{"formula": "La10OSe14", "sg": "I41/acd", "xc": "r²SCAN+D4", "atomic volume [Å3/atom]": 26.8, "experiment": "volume = 26.70 Å³/atom (293 K, diffraction)"}
{"formula": "Zr2As2S", "sg": "I4/mmm", "xc": "r2SCAN", "density of states N(E) averaged over approximately E_F ± 0.2 eV [states/eV per atom]": 0.173}
{"formula": "VCo6Ge", "sg": "P4/mmm", "xc": "BLYP", "density of states N(E) averaged over approximately E_F ± 0.2 eV [states/eV per atom]": 1.145, "near-E_F spin polarization [%]": -64.29, "maximum site-projected spin moment [μ_B]": 1.515}
{"formula": "PdAu4Ag3", "sg": "I4/mmm", "case": "+2.4% biaxial strain in the (001) plane, other dimensions held", "xc": "EAM (force field)", "E_strain [meV/atom]": 16.98, "average in-plane stress (σ_xx + σ_yy)/2 (tensile > 0) [GPa]": 6.299}